First-principles data

| Formula | Space group | System | Method | Remark | Enthalpy of formation [eV per atom] | measured |
|---|---|---|---|---|---|---|
| NaCuF4 | P21/c | - | DFT-r2SCAN | - | -2.1 | - |
| C15 NdPt2 | - | - | r2SCAN+rVV10, corrected for spin-orbit coupling | - | -1.1 | formation enthalpy -293.8 kJ/mol (powder, direct synthesis calorimetry) |
| Pt2CuAl | I4/mmm | - | DFT (LDA) | - | -0.7 | - |
| rhombohedral praseodymium iridium oxide (Pr6IrO12) | R-3, #148 | - | DFT-r2SCAN | - | -3.0 | - |
| orthorhombic Cr(OH)F | P212121, #19 | - | r2SCAN+U | - | -1.9 | - |
| triclinic vanadium selenide (VSe5) | P-1, #2 | nonmagnetic calculation | r2SCAN+rVV10 | - | -0.4 | - |
| orthorhombic molybdenum iodide (MoI2) | Cmce, #64 | - | vdW-DF-cx | - | -0.3 | formation enthalpy -105 kJ/mol, or -0.363 eV/atom |
| In3GaP3Bi | Cm | - | DFT (LDA) | doubtful: it includes the strain energy of another functional's geometry | -0.1 | - |
| In2GaAl2N5 | R3m | - | PET-MAD-S 1.6 (machine-learned potential) | - | -0.7 | - |
| orthorhombic cerium iridium palladium germanide (Ce2IrPdGe4) | Amm2, #38 | - | DFT-r2SCAN | - | -0.8 | - |
| trigonal In6P5Sb | P3m1, #156 | - | DFT-PBEsol | - | -0.1 | - |
| C12H20AuN3Se | P-1 | - | r2SCAN+rVV10 | - | -0.1 | - |
| orthorhombic C8O4Se2 | Pnnm, #58 | - | r2SCAN+D4 | - | -0.1 | - |
| tetragonal CsN3 | I4/mcm | - | DFT-r2SCAN | - | -0.2 | formation enthalpy -9.92 kJ/mol |
| hexagonal intermetallic In2Bi | P63/mmc, #194 | - | r2SCAN+rVV10 | - | 0.0 | - |
| cubic intermetallic BaSrBi | F-43m, #216 | - | r2SCAN+rVV10 | - | -0.9 | - |
| orthorhombic Al7P3AsSb3 | Imm2, #44 | - | OFR2 | doubtful: it includes the strain energy of another functional's geometry | -0.1 | - |
| tetragonal intermetallic Y4Ru3Au | P4/mmm, #123 | - | DFT-r2SCAN | - | -0.5 | - |
| cubic manganese ruthenium silicide (MnRu16Si15) | Fm-3m, #225 | - | DFT-r2SCAN | - | -0.6 | - |
| orthorhombic intermetallic Mg2VIr3 | Cmmm, #65 | - | DFT-r2SCAN | - | -0.5 | - |
| PdTiS2 | P21/m | - | r2SCAN+rVV10 | - | -1.1 | - |
| orthorhombic intermetallic Y2Zn2Ga | Cmmm, #65 | - | DFT-r2SCAN | - | -0.5 | - |
| cubic ruthenium nickel silicide (RuNi3Si8) | Pm-3m, #221 | - | DFT-PBEsol | - | -0.5 | - |
| tetragonal GeP | I4mm | - | PET-OMat-S (machine-learned potential) | - | 0.0 | GeP (C2/m): formation enthalpy -21 kJ/mol (298.15 K) |